r2SCAN+rVV10 gives monoclinic mercury zinc telluride (HgZn2Te3) [Cc] a stiffness coefficient c46 of -7.3 GPa.
DFT (r2SCAN) gives rhombohedral strontium gadolinium oxide (Sr3Gd4O9) [R3] an average phonon frequency of the Sr atoms of 131 1/cm, an average phonon frequency of the Gd atoms of 143 1/cm and an average phonon frequency of the O atoms of 342 1/cm.
DFT (r2SCAN) predicts that tetragonal YIrAsO [P4/nmm] has an oxygen electric field gradient (V_zz) of 0.66 ×10²¹ V/m², a quadrupole asymmetry parameter for oxygen of 0.00, a magnitude of the O quadrupole coupling constant of 0.408 MHz and a max. NQR freq. (O) of 0.123 MHz.
r2SCAN with HSE06 band edges gives Li on Sr's site in SrLaGaO4 [I4mm] an unpaired electron count at charge +1 of 0.00, an unpaired electron count at charge 0 of 1 and an unpaired electron count at charge -1 of 0.00.
r2SCAN+rVV10 predicts that C16H10BrF3N2O [P-1] has a formation energy relative to the convex hull of 346 meV/atom, an atomization energy per atom of 5.17 eV per atom and a crystal density of 1.75 g/cm^3.
DFT (r2SCAN) gives a neutral vanadium vacancy in tetragonal tantalum vanadium oxide (Ta9VO25) [I-4] (vanadium-rich environment) a formation energy without structural relaxation of 17.13 eV and a change in net magnetic moment of 1 μB.
r2SCAN+rVV10 predicts that a-As0.5Se0.37Te0.13 (remark: a learned potential made the glass) has a mass per unit volume of 4.700 g/cm^3, a Young's modulus (Y) of 17.386 GPa, a mean coordination number (MCN) of 2.510, an average bond distance of 2.490 Å and an energy of formation of 0.023 eV per atom.
band alignment in G0W0 (on r2SCAN's bands) gives the (1 0 1) surface of scheelite-type sodium technetate(VII) (remark: about 1.1 eV less on a face of like energy) a CBM energy above the H⁺/H₂ redox level at pH 7 (G₀W₀) of 0.94 eV and a limiting overpotential available for splitting neutral water at the most stable facet from one-shot GW of 0.94 eV.
r2SCAN+rVV10, for the best-conducting or the mean polarisation predicts that orthorhombic magnesium gallium germanide (Mg6GaGe2) [Immm] (wavelength: 1240, thickness: 10) has an energy of the lowest-lying plasmon mode for the most conducting or the mean polarization of 1.33 eV.
DFT (r2SCAN) gives Nb2RuAu [P4/mmm] a Fermi-level DOS projected onto Nb 4d orbitals (per eV per Nb atom) of 0.84, a Fermi-level DOS projected onto Ru 4d orbitals (per eV per Ru atom) of 0.61 and a Fermi-level DOS projected onto Au 5d orbitals (per eV per Au atom) of 0.10.
hybrid DFT (HSE06) predicts that monoclinic Np(HF2)F4 [C2/m] has a computed VBM–CBM gap of 3.70 eV.
r2SCAN with HSE06 band edges gives bismuth incorporated on the lead sublattice in rhombohedral lead potassium sulfate [R-3m] (remark: further charges may be stable) a (+1/0) defect level above the top of the valence band of 4.17 eV, a (+1/0) defect level below the bottom of the conduction band of 1.89 eV, a (0/−1) defect level above the top of the valence band of 4.69 eV and a (0/−1) defect level below the bottom of the conduction band of 1.37 eV.
As measured, CdTe (F-43m) has a density of 5.85 g/cm³ (300 K) and a cohesive energy of 2.08 eV per atom (four-coordinate structure). r2SCAN+rVV10 gives hexagonal cadmium(II) telluride [P6422] a crystal density of 6.47 g/cm^3, a ΔE vs. competing phases of 72 meV/atom and an atomization energy per atom of 2.36 eV per atom.
DFT (r2SCAN) predicts that Y4RuAg [F-43m] (remark: metallic, and in good metals electrons carry most of the heat) has a Pugh's ductility index (B/G) of 3.19, a longitudinal elastic wave velocity (v_l) of 3.72 km/s, a S-wave velocity V_S of 1.75 km/s, a Debye velocity of 1.97 km/s, a T_D of 199 K and a lower limit of lattice thermal conductivity of 0.46 W/m·K.
r2SCAN+rVV10 predicts that triclinic C20H24N6NiO4 [P-1] has an average volume of nitrogen atoms by Bader partitioning of 11.4 Å3, an average volume of hydrogen atoms by Bader partitioning of 5.9 Å3, an average volume of nickel atoms by Bader partitioning of 13.4 Å3, an average volume of carbon atoms by Bader partitioning of 9.7 Å3 and an average volume of oxygen atoms by Bader partitioning of 16.3 Å3.
DFT (r2SCAN) gives PaCu2In [Fm-3m] an electrical resistivity due to phonon scattering at 300 K in the direction of highest conductivity, calculated with r²SCAN of 16.51 μΩ-cm.
DFT (r2SCAN) predicts that cubic Y2ZnGa intermetallic [Fm-3m] has a shear modulus G of 44.4 GPa, a Young's modulus (Y) of 110 GPa, a ν of 0.24, a crystal density of 5.75 g/cm^3, an incompressibility K of 69.4 GPa and an elastic anisotropy index Aᵁ of 0.68.
DFT (r2SCAN) predicts that the (0 0 1) surface of orthorhombic ScPtAl intermetallic [Pnma] (top layer Sc, then Pt) has an isotropic part of the surface stress tensor (positive for tension) of 1.3 N/m.
MPB, on r2SCAN with the gap of HSE06 predicts that Zr3TaO3NS4 [C2/m] has a min. pitch of two adjacent waveguides operating at 532 nm of 457 nm.
r2SCAN+D3(BJ) predicts that monoclinic barium strontium calcium oxide (BaSrCa3O5) [Cm] (remark: doubtful: it includes the strain energy of another functional's geometry) has an E_form of -3.08 eV per atom.
DFT (r2SCAN) predicts that monoclinic sodium tantalum niobium oxide (Na2TaNbO4) [Pm] has a computed VBM–CBM gap of 0.23 eV.
DFT (r2SCAN) gives C15 CaNi2 [Fd-3m] a site-resolved magnetic moment (Ni) of 0.25 μB.
derived from the RPA on the spins' coupling (on r2SCAN+U's orbitals) predicts that popovite (Cu5O2(AsO4)2) has a RPA stabilisation of the most favourable antiparallel state with respect to the ferromagnet of 9.9 meV per magnetic atom.
r2SCAN+rVV10 with HSE06 band edges gives a hafnium vacancy in 1T-hafnium disulphide a zero-phonon line for electron capture in charge state -1 of 0.97 eV, a reorganisation energy λ for electron capture by a centre of charge -1 of 0.34 eV, a mean energy of the phonons coupled to electron capture by a center of charge -1 of 26 meV, a lower bound on the HR factor for electron capture at charge -1 of 13.2, a classical activation energy for non-radiative electron capture by a centre of charge -1 of 0.29 eV and an emission peak energy for radiative electron capture in charge state -1 of 0.63 eV.
DFT (r2SCAN) predicts that trigonal yttrium magnesium copper phosphide (YMgCuP2) [P3m1] has a highest linear electro-optical (Pockels) coefficient of 2.81 pm/V, a (n³r)_max of 118 pm/V and a maximum n³r/ε with ε along the applied field of 5.02 pm/V.
DFT (r2SCAN) gives hexagonal Mg6AuIn2 intermetallic [P-62m] a Re(ε) at 633 nm of -24 and an absorptive part ε_2 of the complex permittivity for 633 nm light of 26.
HISS gives monoclinic K3Sc3Se2STe3 [Cm] (+0.8% uniaxial deformation along [100]) a computed minimum direct energy gap of 2.748 eV.
Experimentally, VB (Cmcm) has a volume of 9.16 Å³/atom (295 K, diffraction). PET-OMAD-S (machine-learned potential) predicts that CrB-type vanadium monoboride [Cmcm] has a V/N of 8.9 Å³ per atom.
r2SCAN+U predicts that monoclinic SrLaFeRuO6 [Pc] has a shear modulus G of 74.3 GPa, a Young's modulus (Y) of 196 GPa, a ν of 0.32, a crystal density of 6.52 g/cm^3, an incompressibility K of 177 GPa and an elastic anisotropy index Aᵁ of 0.15.
DFT (r2SCAN) predicts that tetragonal yttrium niobium silicide (YNbSi) [P4/nmm] has an unscreened free-electron (Drude) plasma energy of 3.62 eV, a minimum Drude plasma frequency over polarization directions of 2.34 eV, a first (lowest) plasmon energy of 16.18 eV, a solar absorptance at zero transmittance of 49 %, a visible light transmittance of a 10 nm film of 22 % and a width of the hyperbolic region of 0.00 eV.
r2SCAN+rVV10 with HSE06 band edges predicts that the Th3N4(0001) [R-3m]/Rb2Se3(110) [Cmc21] heterointerface has a valence band step from the substrate to the film of 0.300 eV and a conduction band step from the substrate to the film of 0.991 eV.
PBEsol+SOC predicts that orthorhombic cobalt palladium tin antimonide (Co6Pd2Sn3Sb) [Pmm2] has a density of states within about 0.4 eV of the Fermi energy of 1.269 states/eV per atom, a largest single-site spin moment (m_max) of 0.901 μB and a magnitude of the largest atomic orbital magnetic moment of 0.091 μB.